Calculated properties

formula  space group  system  functional  remark  theoretical band gap [eV]  observed
AlIn$_{4}$As$_{2}$Sb$_{3}$  Cm, No. 8  -  LDA  -  0.00  -
PdNb2S4Se2  C2/m  +0.5% uniaxial strain along [010]  HSE12s  -  0.00  -
CsRb$_{3}$Np$_{2}$S$_{6}$  C2/m, No. 12  -  HSE06  -  2.18  -
K$_{3}$HTe  Pm$\bar{3}$m, No. 221  -  r²SCAN+rVV10  -  3.49  -
K$_{2}$CaRhO$_{4}$  P2/m, No. 10  -  HSE06  -  0.95  -
C2N4O4Te3  C2/c  -2.4% uniaxial strain along [010]  r²SCAN+D3(BJ)  -  0.63  -
Na3La2HoSe6  C2/m  -  HSE06  4f levels left out  2.79  -
ErAcO$_{3}$  Pnma, No. 62  -  HSE06  4f levels left out  5.87  -
C$_{14}$H$_{23}$NOSi  P$\bar{1}$, No. 2  -  HSE06  -  6.49  -
YScNi$_{2}$  Amm2, No. 38  -  r2SCAN  -  0.00  -
H₄PbAsCl₃  R3  -  PBEsol  -  1.91  -
Mg3N2  R-3c  -  HSE06  -  2.32  Mg3N2 (Ia-3): band gap = 2.8 eV